| formula | volume of the unit cell [Å³], measured |
|---|---|
| PuMn2 (Cu2Mg type, Fd-3m, Z = 8, Mn-rich, X-ray diffraction) | 382.7 |
| ScFe2 (P63/mmc, Z = 4, powder, energy-dispersive XRD at zero pressure) | 172.2 |
| Ba10(ReO5)6Br2 (apatite, P63cm, 48 atoms per cell) | 811.4 |
| CsCuCl3 (P6122, Z = 6) | 806.3 |
| LiH (rock-salt, Fm-3m, Z = 4, single crystal, 298 K, deuteride, 6LiD isotopic composition, x-ray diffraction) | 67.44 |
| NdNi2P2 (I4/mmm, Z = 2) | 147 |
| Cu2P2O7 (C2/m, 22 atoms per cell, diffraction) | 240 |
| Ag2Bi2S3Cl2 (P-1, 36 atoms per cell, diffraction) | 853.6 |